Li7N2F [Cm] by DFT (r2SCAN) → density 1.44 g cm⁻³, cohesion energy 3.07 eV per atom
CuK2CsO2 [I4/mmm] by DFT (r2SCAN) → density 3.79 g cm⁻³, formation energy ΔEcp relative to the most competing phases -1 meV per atom
CaLa3Bi2 [Immm] by DFT (r2SCAN) → density 7.03 g cm⁻³, formation energy ΔEcp relative to the most competing phases 73 meV per atom, cohesion energy 3.92 eV per atom, density of states at the Fermi level 0.95 per eV per atom
Ir2BaSi2 [I4/mmm] by DFT (r2SCAN) → density 9.35 g cm⁻³, cohesion energy 6.03 eV per atom, density of states at the Fermi level 0.204 per eV per atom
Heusler Pd2ZrAl [Fm-3m] by DFT (r2SCAN) → density 8.30 g cm⁻³, formation energy ΔEcp relative to the most competing phases 27 meV per atom, cohesion energy 5.20 eV per atom, density of states at the Fermi level 0.64 per eV per atom
LaCsO2 [P-3m1] by DFT (r2SCAN) → density 5.59 g cm⁻³, formation energy ΔEcp relative to the most competing phases 95 meV per atom, cohesion energy 5.28 eV per atom
LaAuSi [Pmmm] by DFT (r2SCAN) → density 8.63 g cm⁻³, cohesion energy 4.92 eV per atom, density of states at the Fermi level 0.396 per eV per atom
AgS3I [Pmna] by r2SCAN+rVV10 → density 4.31 g cm⁻³, cohesion energy 2.85 eV per atom
K2In2Al3F13 [C2/m] by r2SCAN+rVV10 → density 3.66 g cm⁻³, formation energy ΔEcp relative to the most competing phases 33 meV per atom, cohesion energy 4.84 eV per atom
copper aluminum oxide [R-3m] by DFT-PBEsol → density 5.518 g cm⁻³, average nearest-neighbor distance 2.016 Å, a-axis length 2.807 Å, c lattice constant 16.21 Å, ⟨d⟩ from the Cu site to its 6 NNs 2.350 Å; vs observed: density 5.104 g/cm³ (rhombohedral, X-ray), a = 2.856, c = 16.94 Å (295 K, powder X-ray diffraction)
V2SrCl6 [P-31m] by r2SCAN+U → density 2.93 g cm⁻³, formation energy ΔEcp relative to the most competing phases 24 meV per atom
TlLu3N [Pm-3m] by DFT (r2SCAN) → density 12.24 g cm⁻³, formation energy ΔEcp relative to the most competing phases -45 meV per atom, cohesion energy 5.04 eV per atom, density of states at the Fermi level 0.36 per eV per atom
KFeCoAs2 [P4/nmm] by DFT (r2SCAN) → density 5.02 g cm⁻³, formation energy ΔEcp relative to the most competing phases 21 meV per atom, cohesion energy 3.56 eV per atom, density of states at the Fermi level 0.27 per eV per atom
KCsSe3 [Cm] by DFT-PBEsol → density 4.143 g cm⁻³, average nearest-neighbor distance 2.812 Å, a-axis length 11.16 Å, b 7.594 Å, c lattice constant 7.733 Å, conventional-cell β 90.78 °
Li3Cr5O8 [Pm] by r2SCAN+U → density 4.42 g cm⁻³, formation energy ΔEcp relative to the most competing phases 188 meV per atom
Y4Ag4O9 [Cm] by DFT (r2SCAN) → density 5.88 g cm⁻³, formation energy ΔEcp relative to the most competing phases 51 meV per atom, cohesion energy 5.45 eV per atom
FeNi2Co [P4/mmm] by DFT-PBE → density 8.686 g cm⁻³, average nearest-neighbor distance 2.480 Å, a-axis length 3.507 Å, c lattice constant 3.608 Å, mean nearest-neighbour (NN) distance of nickel for a coordination number of 12 2.504 Å, mean nearest-neighbour (NN) distance of cobalt for a coordination number of 12 2.504 Å
germanium dichloride [Pnma] by rev-vdW-DF2 → density 3.19 g cm⁻³, formation energy ΔEcp relative to the most competing phases -74 meV per atom
CoNiSr2O6 [I4/mmm] by r2SCAN+U → density 5.77 g cm⁻³, formation energy ΔEcp relative to the most competing phases 105 meV per atom, density of states at the Fermi level 0.37 per eV per atom
MgGeO2 [R-3m] by DFT (r2SCAN) → density 4.745 g cm⁻³, average nearest-neighbor distance 2.190 Å, a-axis length 3.123 Å, c lattice constant 16.03 Å, ⟨d⟩ from the O site to its 6 NNs 2.249 Å
Ta3Li2N5 [C2/m] by DFT (r2SCAN) → density 10.50 g cm⁻³, formation energy ΔEcp relative to the most competing phases 20 meV per atom, cohesion energy 6.39 eV per atom, density of states at the Fermi level 0.15 per eV per atom
RbReSiN4 [P63] by DFT (r2SCAN) → density 4.84 g cm⁻³, formation energy ΔEcp relative to the most competing phases 17 meV per atom, cohesion energy 5.21 eV per atom
ScTlCs2F6 [Fm-3m] by r2SCAN+rVV10 → density 5.20 g cm⁻³, formation energy ΔEcp relative to the most competing phases 1 meV per atom, cohesion energy 4.72 eV per atom
EuCu2Ge2 [I4/mmm] by DFT (r2SCAN) → density 7.98 g cm⁻³, formation energy ΔEcp relative to the most competing phases -57 meV per atom, cohesion energy 4.03 eV per atom, density of states at the Fermi level 0.50 per eV per atom
Ti2Cu2La2Ba2O11 [P4/mmm] by DFT (r2SCAN) → density 6.44 g cm⁻³, formation energy ΔEcp relative to the most competing phases -19 meV per atom, cohesion energy 6.13 eV per atom
NiCeRa3O6 [R-3c] by DFT (r2SCAN) → density 8.48 g cm⁻³, formation energy ΔEcp relative to the most competing phases 32 meV per atom, cohesion energy 5.41 eV per atom
NaCs2AsO4 [P21/m] by DFT (r2SCAN) → density 4.60 g cm⁻³, formation energy ΔEcp relative to the most competing phases -24 meV per atom, cohesion energy 3.97 eV per atom
Hf3YN4 [P-3m1] by DFT (r2SCAN) → density 11.55 g cm⁻³, formation energy ΔEcp relative to the most competing phases 52 meV per atom, cohesion energy 7.19 eV per atom, density of states at the Fermi level 0.30 per eV per atom
Sr2SbI [P63/mmc] by DFT (r2SCAN) → density 4.34 g cm⁻³, formation energy ΔEcp relative to the most competing phases 17 meV per atom, cohesion energy 3.42 eV per atom
LaBaAgTe3 [Cmcm] by r2SCAN+rVV10 → density 6.21 g cm⁻³, formation energy ΔEcp relative to the most competing phases -36 meV per atom, cohesion energy 4.42 eV per atom
RhCu3N [Pm-3m] by DFT-PBE → density 8.831 g cm⁻³, average nearest-neighbor distance 2.094 Å, a-axis length 3.867 Å, mean nearest-neighbour (NN) distance of rhodium for a coordination number of 12 2.734 Å
cobalt oxyfluoride [Pnma], no spin by r2SCAN+U → density 5.50 g cm⁻³